Calculated properties

## WPd$_{12}$ [Im$\bar{3}$], (001) face, 7.3-Å-thick slab
vdW-DF3-opt2 results
density of states within about 0.2 eV of the Fermi energy: 1.163 states/eV per atom

## rhombohedral iron(III) fluoride
r²SCAN+U results
dω/dP of the highest-frequency phonon: -4.3 cm-1/GPa
mode gamma of the highest-energy phonon: -0.12
smallest Gruneisen parameter of phonon modes at 50 cm-1 and above: -0.12
K: 18 GPa
expt.: bulk modulus = 12 GPa (powder, high-pressure energy-dispersive X-ray diffraction)

## MgCdZn$_2$TeSe$_3$ [Pm]
r²SCAN results
cell volume per atom: 26.6 Å^3/atom

## rutile germanium dioxide, complex formed by Ga on the Ge site and N on the O site
r²SCAN results
remark: Ga_Ge–N_O(+3) has rearranged away from the named sites; the host may rearrange around N_O(+4)
binding energy E$_b$ for $\mathrm{Ga_{Ge}}$ (q = -1) + $\mathrm{N_{O}}$ (q = +4) ⇌ ($\mathrm{Ga_{Ge}}$–$\mathrm{N_{O}}$) (q = +3) (energy cost of separating the pair): 2.82 eV

## SrAl$_2$B$_{28}$ [P1]
r²SCAN results
E$_{hull}$: 4 meV per atom
atomization energy per atom: 6.02 eV atom⁻¹
theoretical density: 2.93 g cm⁻³

## CdSi [Pnma], fixed MgSi cell
LAK results
calculated band gap: 0.00 eV

## ZnBe$_3$Te$_4$ [P$\bar{4}$3m], Cr on the Zn site, in the growth limit that most favours this defect
r²SCAN with HSE06 band edges results
formation energy at the VBM for charge state +2: 1.28 eV
formation energy at the VBM for charge state +1: 0.84 eV
formation energy at the VBM for charge state 0: 1.17 eV
formation energy at the VBM for charge state -1: 2.54 eV

## CsYS2 [R-3m], on the lattice of CsLaS2
BLYP results
calculated minimum vertical band gap: 2.706 eV

## Tl$_3$CrSb$_2$Te$_6$ [C2/m]
r²SCAN+rVV10 results
current spin polarization: 58 %

## palladium selenite [C2/m], Pd interstitial
r²SCAN+rVV10 with HSE06 band edges results
ZPL position for electron capture by a center of charge +1: 1.13 eV
E$_{rel}$ (e⁻ capture at q = +1): 0.38 eV
mean energy of the phonons coupled to electron capture by a center of charge +1: 31 meV
lower-bound Huang-Rhys factor for capture of an electron by the defect with charge +1: 12.5
classical barrier for nonradiative electron capture in the +1 charge state: 0.36 eV
E$_{em}$ (radiative e⁻ capture, initial charge +1): 0.75 eV

## CaGa2Bi2 [P63/mmc]
GGA-PBEsol results
remark: without LO-TO splitting
highest-frequency Γ mode without LO–TO splitting: 240 cm^-1

## Cs$_3$CoBr$_5$ [I4/mcm]
HSE results
calculated smallest direct gap: 4.08 eV

## MnSn3 [P-1]
r²SCAN results
Bader partial charge averaged over Mn sites: 0.37 e
Bader partial charge averaged over Sn sites: -0.12 e

## Ta$_5$Sn$_2$C$_3$ [R$\bar{3}$m]
r²SCAN results
theoretical density: 13.32 g cm⁻³
average nearest-neighbor distance: 2.351 angstrom
unit-cell parameter a: 3.193 angstrom
unit cell dimension c: 49.93 angstrom
mean distance between the tin site and the 12 closest atoms: 3.085 angstrom

## PrHf$_3$F$_{15}$ [R3m]
r²SCAN results
valence-band separation E$_{v1}$ − E$_{v2}$: 0.03 eV

## CsTlAs [C2/m]
r²SCAN+rVV10 results
effective electron mass at 25° to the c direction: 0.17 m_0
effective mass of electrons along the crystallographic b axis: 0.24 m_0
m$_e$* at 24° from [101]: 0.46 m_0